First-principles data

Pd5Pt (space group #65) by HSE -> calculated band gap 0.00 eV
SrSnO3 (space group #63), oxygen monovacancy (V_{O}), site 4c at 0 0.93 0.25 by r2SCAN with HSE06 band edges -> zero phonon line (hole capture at charge +1) 2.75 eV, mean phonon energy (hole capture at charge +1) 43 meV, emission peak if radiative (hole capture at charge +1) 1.74 eV
GdP5 (space group #11), (010) face, top layer half a layer of GdP, then P by r²SCAN -> tensile surface stress averaged over directions 1.0 N/m
La4CoTe (space group #15) by r²SCAN -> calculated band gap with spin-orbit coupling 0.00 eV
NiAgSn6 (space group P3) by GGA-PBEsol -> bulk modulus 64 GPa
In0.0625Al0.125Ga0.8125N/In0.0625Al0.3125Ga0.625N heterojunction grown on GaN(0001) by HSE06 + SOC -> electron barrier from the first layer into the second 0.216 eV, calculated first layer's gap 3.163 eV, calculated second layer's gap 3.471 eV
Cd3HgZn2Te6 (space group #8) by HSE (remark: without LO-TO splitting) -> top optical phonon 176 cm⁻¹
Ba4ZnSi3 (space group #25) by r²SCAN -> elastic constant (C44) 15.7 GPa, elastic constant (C55) 10.6 GPa, elastic constant (C66) 31.2 GPa
In4ZrTe4 (space group #2) by LDA (remark: doubtful: it includes the strain energy of another functional's geometry) -> energy of formation -0.36 eV per atom
Sn(101) on an Ir2P(111) substrate by r2SCAN+rVV10 -> work of separation 2.64 J/m², shortest distance across 2.66 Å, contact potential -0.971 eV
Cd3Mg3SSe5 (space group #8) by r²SCAN -> volume 26.9 Å³ per atom
CaCrO(AsO4) (space group #15), at 600 K by r2SCAN+U -> median free path (heat carriers) 5.9 nm, median speed (heat carriers) 3.6 km/s, median lifetime (heat carriers) 1.4 ps
PbHg3Te4 (space group #160) by PET-OMAD-S (machine-learned potential) -> volume 37.2 Å³ per atom
YLaAl4 (space group #216) by GGA-PBEsol -> lowest optical phonon at the zone centre (negative if imaginary) 131.3 cm⁻¹
In2Te (space group Fmm2), +1.8% shear strain between [100] and [010] by LDA -> calculated band gap 0.00 eV
Fr6OTe2 (space group #164) by r2SCAN+rVV10 -> electrons per atom (filled shells, O 2p) 5.4, band centre from the valence band top (filled shells, O 2p) -0.23 eV, electrons per atom (filled shells, Te 5s) 1.9, band centre from the valence band top (filled shells, Te 5s) -9.14 eV, electrons per atom (filled shells, Te 5p) 5.3, band centre from the valence band top (filled shells, Te 5p) -0.57 eV
SiS2 (space group #33), at 600 K by r²SCAN -> lattice thermal conductivity 3.3 W/(m K), isotopically pure lattice thermal conductivity 3.3 W/(m K), lattice thermal conductivity in 100 nm grains 2.5 W/(m K), lattice thermal diffusivity 1.8 mm²/s, isochoric heat capacity 1.77 MJ/(m³ K), heat capacity weighted anharmonic linewidth percent of frequency 2.1
Cu2Zn8Al (space group C2/m) by r²SCAN (remark: elastically unstable) -> elastic constant (C11) 169 GPa, elastic constant (C12) 83.6 GPa, elastic constant (C13) 83.7 GPa, elastic constant (C22) 135 GPa, elastic constant (C23) 79.5 GPa, elastic constant (C33) 106 GPa
NiCoSe4 (space group #62) by r2SCAN+DMFT at 600 K with a fixed double counting -> magnetic ions' share of the states at the poorer edge of the gap by DMFT, taken as 0 if there is no gap or a wide band sets it 0.00 %
Sr5V3O12F (space group #176), antisite oxygen on the fluorine sublattice (O_{F}), in the growth that favours it most by r2SCAN with HSE06 band edges -> formation energy with Fermi level at valence band top (charge 0) 0.74 eV, formation energy with Fermi level at valence band top (charge -1) 3.54 eV
YZrCo2 (space group P4/mmm) by r²SCAN -> energy of formation -0.23 eV per atom
Ba2SmInTe5 (space group #36) by MS2 -> volume 36.6 Å³ per atom [measured: volume 35.76 Å³/atom (153 K, diffraction)]
SnF4(001) on a KrF2(112) substrate by r2SCAN+rVV10 -> work of separation 0.158 J/m², shortest distance across 2.63 Å, interface dipole 0.560 eV
FeNiRh4Ga2 (space group #123) by r²SCAN -> mean interband ε2 from 800 to 2500 nm 22
Co3Ga2Al (space group #123) by r²SCAN (remark: metallic, and in good metals electrons carry most of the heat) -> bulk over shear modulus 1.82, longitudinal sound speed 6.25 km/s, transverse sound speed 3.52 km/s, mean sound speed 3.92 km/s, Debye temperature 516 K, minimum lattice thermal conductivity 1.4 W/(m K)
TiRhAs (space group #216) by GGA-PBEsol -> lowest optical phonon at the zone centre (negative if imaginary) 217.6 cm⁻¹, mean electronic relative permittivity 18.55, long-wavelength refractive index (mean over directions) 4.307, birefringence (extraordinary less ordinary index) 0.000
MgTi2O2(PO4)2 (space group P21/c) by r²SCAN -> shear modulus 62 GPa, Young's modulus 158 GPa
ZrHI3 (space group #46) by r2SCAN+rVV10 -> energy of formation -0.84 eV per atom
Ag6InSb (space group #25) by r²SCAN -> unscreened plasma energy of free electrons 5.72 eV, least unscreened plasma energy over polarisations 5.16 eV, lowest plasmon 10.00 eV, plasmonic quality −ε1/ε2 at 633 nm 0.60, sunlight absorbed by an opaque piece 31 %, daylight through a 10 nm film 22 %
Ba2Li2CoO2Se2 (space group #139) by mBEEF (remark: doubtful: it includes the strain energy of another functional's geometry) -> energy of formation -1.83 eV per atom
Er2Pd2In (space group #127), (110) face, top layer half a layer of In, then Er by r²SCAN -> outer atoms move out from slab middle (In) -0.14 Å
NaAuS4O14 (space group #14) by r²SCAN -> nearest neighbours (S–O) 1.42 Å, nearest neighbours (Au–O) 2.00 Å, nearest neighbours (Na–O) 2.35 Å